Simulation summary

PBEsol + spin-orbit coupling gives LaTe₂ [No. 28] a plasma frequency of 4.5 eV, a root mean square electron velocity on the Fermi surface of 1.08 ×10⁶ m/s, a total density of states at EF (spin up + spin down) of 0.21 per eV per atom, a λe-ph of 0.59, a transport e-ph coupling strength (λtr) of 0.95 and a λtr-weighted median phonon energy of 6.8 meV.
r2SCAN gives Ag₂SrBaS₂F₂ [No. 99] a piezoelectric stress coefficient e33 maximized over crystal orientation of 0.27 C/m², a maximum longitudinal piezoelectric strain coefficient of 3.5 pC/N, a maximum shear piezoelectric coefficient d of 8.1 pC/N, a magnitude of the hydrostatic piezoelectric coefficient dh of 1.7 pC/N, a maximum longitudinal piezoelectric voltage coefficient of 22.1 mV m/N and a largest electromechanical coupling k_t² of 0.5 %.
r²SCAN+rVV10 gives Sn₃SbTe₂ [No. 71] a width of the spectral range with hyperbolic behavior of 0.13 eV, a C* value in CIELAB colour space of 3, a perceptual lightness L* of 89, a CIELAB red–green component of 1, a CIE 1976 colour parameter b* of -2 and a minimum ħω_p over polarizations of 4.46 eV.
WC predicts that Au₃Pt [No. 166] has an electronic DOS in a window of about ±0.4 eV centered on the Fermi energy of 0.396 states/eV per atom.
r²SCAN+rVV10 gives UPbBr₆ [No. 15] a distance to the convex hull of 20 meV atom⁻¹, a cohesion energy of 3.63 eV per atom, a density of 5.21 g/cm³ and a formation energy per atom including spin-orbit coupling of -1.349 eV per atom.
r²SCAN+U gives OsNiLi₄O₆ [No. 5] an enthalpy of formation of -1.79 eV per atom.
r2SCAN predicts that Y₄N₂S₃ [No. 12] has a distance to the convex hull of 0.0 meV atom⁻¹, a cohesion energy of 6.12 eV per atom and a density of 4.17 g/cm³.
r²SCAN+rVV10 gives C₁₂H₁₀MnN₄O₁₀ [No. 15] a T_ord (mean field) of 1.7 K, a Weiss temperature θW of -1.7 K, an energy width of the spin-wave spectrum of 0.18 meV and a spin-wave velocity vsw (maximum) of 0.18 km s⁻¹.
r2SCAN predicts that Ru₄V₃Si [No. 166] has a V/N of 13.1 Å3/atom.
GFN1-xTB (tight binding) predicts that FeSi-type CoSi (-1.5% uniaxial strain along [111]) has a V/N of 11.4 Å3/atom.
r2SCAN predicts that Cu2TiTe3 [C2/m] has a V/N of 23.7 Å3/atom. When Cu2TiTe3 (C2/m) is measured, the volume is 23.34 Å³/atom (diffraction).
r²SCAN+rVV10 predicts that PtBa₆As₂ [No. 12] has a cohesion energy of 3.76 eV per atom, a density of 4.33 g/cm³ and a formation energy per atom including spin-orbit coupling of -0.897 eV per atom.
r²SCAN+U gives Hf₂MnSr₃O₉ [No. 164] a mean net atomic charge of Sr from Bader analysis of 1.63 e, a mean net atomic charge of Mn from Bader analysis of 2.05 e, a mean net atomic charge of Hf from Bader analysis of 2.66 e and a mean net atomic charge of O from Bader analysis of -1.36 e.
r²SCAN+rVV10 gives SbCl₄F [No. 82] a principal EFG component Vzz at the Sb site of -14.7 ×10²¹ V/m², an asymmetry parameter η of the Sb EFG tensor of 0.88, an absolute value of the nuclear quadrupole coupling constant of antimony of 193 MHz, a highest-frequency Sb NQR line of 52.1 MHz, a principal EFG component Vzz at the F site of 19.1 ×10²¹ V/m² and an asymmetry parameter η of the F EFG tensor of 0.10.
r²SCAN+rVV10 with dielectric-dependent hybrid r²SCAN band edges gives tetragonal ZnSnP₂(110) on top of cubic GaAs(110) (remark: not checked against measurements) a valence-band edge of ZnSnP₂ above that of GaAs of -0.30 eV and a conduction-band edge of ZnSnP₂ above that of GaAs of 0.13 eV. Experimentally, the interface of GaAs with ZnSnP2 has a valence band offset of 0.13 eV (in size, staggered gaps) and a conduction band offset of 0.03 eV (GaAs's edge is the higher, staggered gaps).
r²SCAN+rVV10 gives PbTl₆Br₈ [No. 148] a minimum lead–bromine bond distance d_min of 3.01 Å and a minimum thallium–bromine bond distance d_min of 3.24 Å.
r²SCAN+D3(BJ) predicts that ZrSc₂CaO₆ [No. 146] (at 5 GPa) has a V/N of 12.0 Å3/atom.
WC predicts that Au₆MnHf [No. 12] (+3.6% uniaxial strain along [010]) has an electronic DOS in a window of about ±0.2 eV centered on the Fermi energy of 0.425 states/eV per atom, a spin polarization near EF of -11.82 % and a largest on-site spin moment of 4.049 μ_B.
r2SCAN predicts that Na2YScS4 [P-3m1] has a me* of 0.72 m_0.
r²SCAN+U gives CoAs₂O₆ [No. 162] a maximum local moment m_max of 2.67 μ_B, a magnetization of 0.00 T and an energy advantage of parallel spin alignment over the best alternative arrangement of -7 meV per magnetic atom. In experiments on it, the ordered moment is 2.66 μB (for Co, low-temperature neutron powder diffraction).
r2SCAN gives Ni₂Mg₃Tb₂ [No. 65] a L* value of 84, a CIE 1976 a* coordinate of -1, a b* of 3 and a C* (CIELAB color) of 4.
r²SCAN with HSE06 band edges gives O vacancy in Ca2Al2Sn2O9 [Pbcn] (site 8d at 0.01 0.23 0.93, in the growth that favours it most) (remark: further charges may be stable) a formation energy E_f of the defect with charge +2 for a Fermi level at the top of the valence band of -4.14 eV, a formation energy E_f of the defect with charge +1 for a Fermi level at the top of the valence band of -0.93 eV and a formation energy E_f of the defect with charge 0 for a Fermi level at the top of the valence band of 2.15 eV.
r2SCAN gives Li2PbGeS4 [I-42m] a V/N of 20.9 Å3/atom.
PBEsol gives Cd2SiGeO6 [R-3] (R-3 order with 100% unlike pairs) a V/N of 10.9 Å3/atom.